With DFT-r2SCAN, we obtain for Au8CaPt4 (I4/mmm) an imaginary part of the interband dielectric function at 0.5 eV of 79, an imaginary part of the interband dielectric function at 0.75 eV of 55, an imaginary part of the interband dielectric function at 1 eV of 34, an imaginary part of the interband dielectric function at 1.25 eV of 22, an imaginary part of the interband dielectric function at 1.5 eV of 19 and an imaginary part of the interband dielectric function at 2 eV of 15. Calculations on CN4Y5 (R-3m) with DFT-r2SCAN yield an Y 4d orbital occupancy per atom of 1.5, a DOS-weighted average of E − EF over occupied Y 4d states of -2.00 eV, a C 2p orbital occupancy per atom of 3.2, a DOS-weighted average of E − EF over occupied C 2p states of -0.99 eV, a N 2p orbital occupancy per atom of 4.2 and a DOS-weighted average of E − EF over occupied N 2p states of -1.94 eV. Calculations on Ca2O6PdPt (P312) with HSE06+BSE yield a lowest optically allowed excitonic transition energy of 2.562 eV. With r2SCAN+rVV10 with HSE06 band edges, we obtain for a vanadium-on-hafnium substitution in HfS3Sn (Pnma) (Δμ at the growth limit of lowest defect ΔHf) a formation energy at the VBM for charge state +1 of 0.82 eV, a formation energy at the VBM for charge state 0 of 0.79 eV, a formation energy at the VBM for charge state -1 of 1.31 eV and a formation energy at the VBM for charge state -2 of 2.53 eV. With HSE12, we obtain for Cd4Cu (I4/mmm) a near-Fermi-level density of states (DOS, window half-width ≈ 0.2 eV) of 0.256 states/eV per atom. Calculations on the CO4Si3(110) surface (C2/c) with DFT-r2SCAN yield an E_vac − E_VBM of 7.76 eV. With r2SCAN+rVV10 with HSE06 band edges, we obtain for the β-TeO3(01-12)/orthorhombic PtF4(010) interface a valence band offset ΔEv (positive if lower in PtF4) of -1.33 eV and a conduction band offset ΔEc (positive if lower in PtF4) of -1.49 eV. Calculations on the NiO4Ta(110) surface (I41md) (film thickness 9.3 Å) with r2SCAN+rVV10 yield a net spin moment of 0.17 μB/atom. Calculations on Zr2CoGe (P21/m) with DFT-HSE06 (remark: doubtful: it includes the strain energy of another functional's geometry) yield a formation energy from the elements of -0.50 eV atom⁻¹. With DFT-r2SCAN, we obtain for Ag4Zn5 (I4/mmm) an electronic DOS at the Fermi energy of 0.24 per eV per atom. Calculations on the Ca2Se4Sn(010) surface (Pbam) (film thickness 5.8 Å) with DFT-PBEsol yield an E_vac − E_VBM of 5.18 eV. With DFT-r2SCAN, we obtain for NiRu2Zr3 (P4/mmm) a (ρλ)_max (worst transport axis) of 30.3 ×10⁻¹⁶ Ω m². Calculations on Cr_Mg in magnesium telluromolybdate (P21212) with r2SCAN+rVV10 with HSE06 band edges (remark: further charges may be stable) yield a ZPL energy for electron capture by the +3 charge state of 3.49 eV, a lattice relaxation energy for electron capture by the +3 charge state of 0.97 eV, a mean phonon energy Eph for capture of an electron by the +3 charge state of 67 meV, a classical electron capture barrier ΔEb (initial charge +3) of 1.64 eV, a PL peak position for radiative electron capture by the +3 charge state of 2.52 eV and a luminescence band width at 300 K for capture of an electron by the defect with charge +3 of 0.65 eV. With DFT-r2SCAN, we obtain for AuInPdZr (F-43m) a volume of 18.6 Å^3/atom. With r2SCAN+rVV10, we obtain for non-crystalline Si-Mg-Al-O (cation ratio Si:Mg:Al = 56:38:6) (remark: a learned potential made the glass; this method failed its lab check; its conductivities tend to be low) an AF thermal conductivity at 100 K of 0.501 W/mK, an AF thermal conductivity at 150 K of 0.723 W/mK, an AF thermal conductivity at 200 K of 0.876 W/mK, an AF thermal conductivity at 250 K of 0.983 W/mK, an AF thermal conductivity at 400 K of 1.16 W/mK and an AF thermal conductivity at 500 K of 1.22 W/mK. With r2SCAN+rVV10, we obtain for C15H11BrO3S (P-1) a formation energy relative to the convex hull of 270 meV/atom, a cohesive energy Ec of 5.10 eV atom⁻¹ and a calculated density of 1.81 g/cm^3. With r2SCAN+U, we obtain for BaNiAtO6 (C2) a formation energy relative to the convex hull of 62 meV/atom, a calculated density of 6.00 g/cm^3 and a DFT+SOC formation energy of -1.116 eV atom⁻¹. With DFT-r2SCAN, we obtain for InLa5Zn4 (P4/mmm) a principal EFG component Vzz at the In site of -8.01 ×10²¹ V/m², an indium electric field gradient (EFG) asymmetry parameter of 0.00, an In quadrupolar coupling magnitude of 149 MHz and a highest ν_NQR(In) of 24.9 MHz. With DFT-HSE06, we obtain for Bi2Li3Tb (P-3m1) a relaxation-time-normalized electrical conductivity of the undoped crystal at 300 K of 1.3 ×10¹⁸ per Ω m s, a relaxation-time-normalized electrical conductivity of the undoped crystal at 600 K of 4.3 ×10¹⁸ per Ω m s and a relaxation-time-normalized electrical conductivity of the undoped crystal at 900 K of 8.2 ×10¹⁸ per Ω m s. Calculations on F6HfKTl (P312) with DFT (LDA) yield a harmonic average of the effective mass of holes over crystal directions of 4.287 m_e. With DFT-r2SCAN, we obtain for CSi3Yb5 (P63/mcm) a formation energy from the elements of -0.48 eV atom⁻¹. With DFT-r2SCAN, we obtain for FeMn3Rh2 (P4/mmm) a calculated density of 8.523 g/cm^3, a mean distance to the closest neighbouring atom of 2.612 Å, a lattice parameter a of 2.993 Å, a c-axis length of 9.278 Å and a mean distance between the manganese site and the 14 closest atoms of 2.795 Å. Calculations on migration of the iron interstitial in IGZO (ordered crystalline, charge state +2, unpaired electrons: 4) with RPA+ on HSE06's orbitals (remark: this method missed its lab check) yield a [0 1 0] migration barrier of 0.36 eV. With DFT-r2SCAN, we obtain for Cu2S2SiTe2Zn (Fmm2) a calculated minimum direct band gap of 0.42 eV and a calculated band gap with SOC of 0.42 eV. With r2SCAN+rVV10, we obtain for CNbTe2V (P3m1) a net spin moment of 0.00 μB/atom. Calculations on C2H8Cl2N4O2Zn (P-1) with MACE-MPA-0+D3(BJ) (machine-learned potential) yield a formation energy from the elements of -0.82 eV atom⁻¹. With DFT-HSE06, we obtain for P_Se in AsIn3Se3 (Cm) (at (0.68, 0, 0.53), Wyckoff 2a) (remark: further charges may be stable) an ε(+/0) − Ev of 0.33 eV, an Ec − ε(+/0) of 0.57 eV, an ε(0/-) − Ev of 0.35 eV and an Ec − ε(0/-) of 0.55 eV. Calculations on Mg5Zr (P-1) with DFT-r2SCAN yield a principal EFG component Vzz at the Zr site of 4.62 ×10²¹ V/m², a zirconium electric field gradient (EFG) asymmetry parameter of 0.26, a Zr quadrupolar coupling magnitude of 19.7 MHz and a highest ν_NQR(Zr) of 5.82 MHz. With Stillinger-Weber (force field), we obtain for 4H-zinc sulfide (P63mc) (2.5 GPa) a volume of 19.2 Å^3/atom. In experiments on ZnS (4-layer polytype, P63mc) at ambient pressure, the volume is 19.81 Å³/atom (diffraction). With PET-OMat-S (machine-learned potential), we obtain for CsSrBi (P4/nmm) (at 2 GPa) a volume of 45.7 Å^3/atom. With DFT-r2SCAN, we obtain for Ge2LaSn (P4/mmm) a lanthanum 5d density of states at the Fermi energy per eV per lanthanum atom of 0.34, a lanthanum 4f density of states at the Fermi energy per eV per lanthanum atom of 0.20, a tin 5s density of states at the Fermi energy per eV per tin atom of 0.071, a tin 5p density of states at the Fermi energy per eV per tin atom of 0.39, a germanium 4s density of states at the Fermi energy per eV per germanium atom of 0.065 and a germanium 4p density of states at the Fermi energy per eV per germanium atom of 0.50. Calculations on BrF3RbSb (P-1) with DFT-r2SCAN yield an elastic stiffness C45 of 0.3 GPa, an elastic stiffness C46 of -1.7 GPa and an elastic stiffness C56 of 1.0 GPa.